Simulation summary

GaAlN2 (R-3m), -0.8% uniaxial strain along [0001]
functional: PBEsol on HSE06 bands+SOC
spherically averaged electron mobility μn (300 K): 558.4 cm²/Vs
electron mobility parallel to the applied stress at 300 K: 601.9 cm²/Vs
μn (⊥ stress, avg., 300 K): 536.6 cm²/Vs
300 K hole mobility μp, avg. over crystal directions: 54.10 cm²/Vs
longitudinal hole mobility μh (along the stress, T = 300 K): 89.82 cm²/Vs
300 K mobility of holes averaged over directions perpendicular to the stress: 36.24 cm²/Vs
measured: Al0.5Ga0.5N (alloy, P63mc): electron mobility 33.6 cm²/(V s) (film, doped, 1.4e+18 carriers per cm³, 295 K, Hall mobility, van der Pauw Hall effect); Al0.5Ga0.5N (alloy, wurtzite, P63mc): hole mobility 2.7 cm²/(V s) (film, 2.2e+17 carriers per cm³, p-type, Mg-doped, on AlN/sapphire template)

antifluorite Li2Se (Fm-3m)
functional: PBEsol on HSE06 bands+SOC
spherically averaged electron mobility μn (300 K): 119.6 cm²/Vs
300 K hole mobility μp, avg. over crystal directions: 28.61 cm²/Vs

cubic ZnS, at 12 GPa
functional: PBEsol on HSE06 bands+SOC
spherically averaged electron mobility μn (300 K): 146.1 cm²/Vs
300 K hole mobility μp, avg. over crystal directions: 68.96 cm²/Vs
measured: ZnS (cubic, F-43m) at ambient pressure: hole mobility 0.001 m²/(V s), or 10 cm²/(V s) (298 K); ZnS (sphalerite, F-43m) at ambient pressure: electron mobility 180 cm²/(V s) (298 K)

tetragonal InBN2 (P-4m2), +0.5% biaxial strain in the (001) plane
functional: PBEsol on HSE06 bands+SOC
spherically averaged electron mobility μn (300 K): 701.2 cm²/Vs
average electron mobility in the strained plane at 300 K: 716.2 cm²/Vs
electron mobility μ⊥ (perpendicular to the strained plane, T = 300 K): 671.2 cm²/Vs
300 K hole mobility μp, avg. over crystal directions: 86.48 cm²/Vs
mean mobility of holes parallel to the strained plane at 300 K: 88.92 cm²/Vs
μh,⊥ (⊥ to strained plane, T = 300 K): 81.60 cm²/Vs

rock-salt BaTe (Fm-3m), -2% biaxial strain in the (001) plane
functional: PBEsol on HSE06 bands+SOC
spherically averaged electron mobility μn (300 K): 63.64 cm²/Vs
average electron mobility in the strained plane at 300 K: 65.83 cm²/Vs
electron mobility μ⊥ (perpendicular to the strained plane, T = 300 K): 59.26 cm²/Vs
300 K hole mobility μp, avg. over crystal directions: 48.85 cm²/Vs
mean mobility of holes parallel to the strained plane at 300 K: 59.66 cm²/Vs
μh,⊥ (⊥ to strained plane, T = 300 K): 27.21 cm²/Vs

tetragonal ordered AlP0.5Sb0.5 (P-4m2), +2% uniaxial strain along [100]
functional: PBEsol on HSE06 bands+SOC
remark: doubtful
spherically averaged electron mobility μn (300 K): 851.4 cm²/Vs
μn (⊥ stress, avg., 300 K): 757.5 cm²/Vs
300 K hole mobility μp, avg. over crystal directions: 493.5 cm²/Vs
longitudinal hole mobility μh (along the stress, T = 300 K): 211.9 cm²/Vs
300 K mobility of holes averaged over directions perpendicular to the stress: 634.3 cm²/Vs

trigonal GaBPSb (P3m1)
functional: PBEsol on HSE06 bands+SOC
spherically averaged electron mobility μn (300 K): 169.0 cm²/Vs
electron mobility perpendicular to the c axis at 300 K: 176.0 cm²/Vs
300 K electron mobility along the crystallographic c-axis: 155.1 cm²/Vs
electron mobility parallel to the applied stress at 300 K: 155.1 cm²/Vs
μn (⊥ stress, avg., 300 K): 176.0 cm²/Vs
300 K hole mobility μp, avg. over crystal directions: 1834 cm²/Vs

H2CdO2 (P-3m1), -1.6% biaxial strain in the (0001) plane
functional: PBEsol on HSE06 bands+SOC
spherically averaged electron mobility μn (300 K): 112.0 cm²/Vs
average electron mobility in the strained plane at 300 K: 123.9 cm²/Vs
electron mobility μ⊥ (perpendicular to the strained plane, T = 300 K): 88.14 cm²/Vs

rhombohedral KYS2 (potassium yttrium sulfide) (R-3m)
functional: PBEsol on HSE06 bands+SOC
spherically averaged electron mobility μn (300 K): 35.77 cm²/Vs
electron mobility perpendicular to the c axis at 300 K: 39.29 cm²/Vs
300 K electron mobility along the crystallographic c-axis: 28.74 cm²/Vs
average electron mobility in the strained plane at 300 K: 39.29 cm²/Vs
electron mobility μ⊥ (perpendicular to the strained plane, T = 300 K): 28.74 cm²/Vs

cubic BN, -2% biaxial strain in the (111) plane
functional: PBEsol on HSE06 bands+SOC
spherically averaged electron mobility μn (300 K): 1457 cm²/Vs
average electron mobility in the strained plane at 300 K: 1535 cm²/Vs
electron mobility μ⊥ (perpendicular to the strained plane, T = 300 K): 1301 cm²/Vs
300 K hole mobility μp, avg. over crystal directions: 562.0 cm²/Vs
mean mobility of holes parallel to the strained plane at 300 K: 717.9 cm²/Vs
μh,⊥ (⊥ to strained plane, T = 300 K): 250.3 cm²/Vs
measured: BN (cubic, F-43m): hole mobility 500 cm²/(V s) (5e+18 carriers per cm³, Hall mobility, p-type); BN (zincblende, F-43m): electron mobility 200 cm²/(V s) (n-type, highest achieved, donor density 6e16 cm-3)

3C-SiC (F-43m)
functional: PBEsol on HSE06 bands+SOC
spherically averaged electron mobility μn (300 K): 2017 cm²/Vs
average electron mobility in the strained plane at 300 K: 2017 cm²/Vs
electron mobility μ⊥ (perpendicular to the strained plane, T = 300 K): 2017 cm²/Vs
300 K hole mobility μp, avg. over crystal directions: 168.6 cm²/Vs
mean mobility of holes parallel to the strained plane at 300 K: 168.6 cm²/Vs
μh,⊥ (⊥ to strained plane, T = 300 K): 168.6 cm²/Vs
measured: electron mobility 1000 cm²/(V s) (3C, low field), hole mobility 40 cm²/(V s) (3C, 300 K, maximum)

InAlN2 (P3m1), +1.6% biaxial strain in the (0001) plane
functional: PBEsol on HSE06 bands+SOC
spherically averaged electron mobility μn (300 K): 922.8 cm²/Vs
average electron mobility in the strained plane at 300 K: 927.1 cm²/Vs
electron mobility μ⊥ (perpendicular to the strained plane, T = 300 K): 914.1 cm²/Vs
300 K hole mobility μp, avg. over crystal directions: 34.59 cm²/Vs
mean mobility of holes parallel to the strained plane at 300 K: 43.60 cm²/Vs
μh,⊥ (⊥ to strained plane, T = 300 K): 16.56 cm²/Vs

rhombohedral MgGeN2 (R3m), +2.4% biaxial strain in the (0001) plane
functional: PBEsol on HSE06 bands+SOC
spherically averaged electron mobility μn (300 K): 640.4 cm²/Vs
average electron mobility in the strained plane at 300 K: 678.8 cm²/Vs
electron mobility μ⊥ (perpendicular to the strained plane, T = 300 K): 563.5 cm²/Vs

anatase-type SnO2
functional: PBEsol on HSE06 bands+SOC
spherically averaged electron mobility μn (300 K): 310.1 cm²/Vs
electron mobility perpendicular to the c axis at 300 K: 281.5 cm²/Vs
300 K electron mobility along the crystallographic c-axis: 367.4 cm²/Vs
measured: SnO2 (P42/mnm): electron mobility 250 cm²/(V s) (n-type); SnO2 (phase not stated): electron mobility 240 cm²/(V s) (single crystal, 300 K, typical single-crystal value), electron mobility 260 cm²/(V s) (single crystal, 298 K, Hall mobility, low-conductivity CVT-grown sample)

tetragonal ordered Mg0.75Zn0.25O (I4/mmm)
functional: PBEsol on HSE06 bands+SOC
spherically averaged electron mobility μn (300 K): 248.4 cm²/Vs
electron mobility perpendicular to the c axis at 300 K: 255.9 cm²/Vs
300 K electron mobility along the crystallographic c-axis: 233.5 cm²/Vs
average electron mobility in the strained plane at 300 K: 255.9 cm²/Vs
electron mobility μ⊥ (perpendicular to the strained plane, T = 300 K): 233.5 cm²/Vs

berndtite (SnS2) (P-3m1), -1% biaxial strain in the (0001) plane
functional: PBEsol on HSE06 bands+SOC
spherically averaged electron mobility μn (300 K): 74.48 cm²/Vs
average electron mobility in the strained plane at 300 K: 80.93 cm²/Vs
electron mobility μ⊥ (perpendicular to the strained plane, T = 300 K): 61.58 cm²/Vs
300 K hole mobility μp, avg. over crystal directions: 12.24 cm²/Vs
mean mobility of holes parallel to the strained plane at 300 K: 7.551 cm²/Vs
μh,⊥ (⊥ to strained plane, T = 300 K): 21.62 cm²/Vs
measured: unstrained SnS2 (P-3m1): electron mobility 50 cm²/(V s) (single crystal)

rhombohedral ordered Sc0.5Al0.5N (R3m), -0.8% uniaxial strain along [1-100]
functional: PBEsol on HSE06 bands+SOC
spherically averaged electron mobility μn (300 K): 34.34 cm²/Vs
electron mobility parallel to the applied stress at 300 K: 27.52 cm²/Vs
μn (⊥ stress, avg., 300 K): 37.76 cm²/Vs

zinc blende GaAs, -3% biaxial strain in the (111) plane
functional: PBEsol on HSE06 bands+SOC
spherically averaged electron mobility μn (300 K): 2438 cm²/Vs
average electron mobility in the strained plane at 300 K: 2216 cm²/Vs
electron mobility μ⊥ (perpendicular to the strained plane, T = 300 K): 2884 cm²/Vs
300 K hole mobility μp, avg. over crystal directions: 975.0 cm²/Vs
mean mobility of holes parallel to the strained plane at 300 K: 1315 cm²/Vs
μh,⊥ (⊥ to strained plane, T = 300 K): 295.6 cm²/Vs
measured: unstrained GaAs (F-43m): electron mobility 8800 cm²/(V s) (low-field), hole mobility 400 cm²/(V s) (300 K, handbook's upper value for pure samples)

zinc blende GaP (F-43m), +1.5% biaxial strain in the (001) plane
functional: PBEsol on HSE06 bands+SOC
spherically averaged electron mobility μn (300 K): 465.6 cm²/Vs
average electron mobility in the strained plane at 300 K: 619.8 cm²/Vs
electron mobility μ⊥ (perpendicular to the strained plane, T = 300 K): 157.2 cm²/Vs
300 K hole mobility μp, avg. over crystal directions: 470.0 cm²/Vs
mean mobility of holes parallel to the strained plane at 300 K: 394.9 cm²/Vs
μh,⊥ (⊥ to strained plane, T = 300 K): 620.2 cm²/Vs
measured: GaP (zincblende, F-43m): electron mobility 200 cm²/(V s) (300 K, donor density about 1e15 cm-3); unstrained GaP (F-43m): hole mobility 150 cm²/(V s) (298 K)

hexagonal ordered Ge0.5Si0.5C (P-6m2)
functional: PBEsol on HSE06 bands+SOC
spherically averaged electron mobility μn (300 K): 156.2 cm²/Vs
electron mobility perpendicular to the c axis at 300 K: 208.1 cm²/Vs
300 K electron mobility along the crystallographic c-axis: 52.28 cm²/Vs
electron mobility parallel to the applied stress at 300 K: 208.1 cm²/Vs
μn (⊥ stress, avg., 300 K): 130.2 cm²/Vs
300 K hole mobility μp, avg. over crystal directions: 50.43 cm²/Vs

tetragonal AlBP2 (P-4m2), -1% uniaxial strain along [100]
functional: PBEsol on HSE06 bands+SOC
remark: doubtful
spherically averaged electron mobility μn (300 K): 246.4 cm²/Vs
electron mobility parallel to the applied stress at 300 K: 197.2 cm²/Vs
μn (⊥ stress, avg., 300 K): 271.0 cm²/Vs
300 K hole mobility μp, avg. over crystal directions: 456.4 cm²/Vs
longitudinal hole mobility μh (along the stress, T = 300 K): 935.4 cm²/Vs
300 K mobility of holes averaged over directions perpendicular to the stress: 216.9 cm²/Vs

cubic ZnO (zinc oxide) (F-43m), +3% biaxial strain in the (111) plane
functional: PBEsol on HSE06 bands+SOC
spherically averaged electron mobility μn (300 K): 342.2 cm²/Vs
average electron mobility in the strained plane at 300 K: 361.4 cm²/Vs
electron mobility μ⊥ (perpendicular to the strained plane, T = 300 K): 303.9 cm²/Vs
measured: unstrained ZnO (adamantine, P63mc): electron mobility 200 cm²/(V s) (300 K, Hall mobility)

cubic ZnTe, -0.5% biaxial strain in the (111) plane
functional: PBEsol on HSE06 bands+SOC
spherically averaged electron mobility μn (300 K): 1455 cm²/Vs
average electron mobility in the strained plane at 300 K: 1445 cm²/Vs
electron mobility μ⊥ (perpendicular to the strained plane, T = 300 K): 1476 cm²/Vs
300 K hole mobility μp, avg. over crystal directions: 194.3 cm²/Vs
mean mobility of holes parallel to the strained plane at 300 K: 228.8 cm²/Vs
μh,⊥ (⊥ to strained plane, T = 300 K): 125.3 cm²/Vs
measured: unstrained ZnTe (F-43m): electron mobility 340 cm²/(V s) (298 K), hole mobility 100 cm²/(V s) (298 K)

tetragonal InAl2BN4 (P-42m), +1% uniaxial strain along [001]
functional: PBEsol on HSE06 bands+SOC
spherically averaged electron mobility μn (300 K): 797.4 cm²/Vs
electron mobility parallel to the applied stress at 300 K: 613.7 cm²/Vs
μn (⊥ stress, avg., 300 K): 889.2 cm²/Vs
300 K hole mobility μp, avg. over crystal directions: 177.2 cm²/Vs
longitudinal hole mobility μh (along the stress, T = 300 K): 321.9 cm²/Vs
300 K mobility of holes averaged over directions perpendicular to the stress: 104.9 cm²/Vs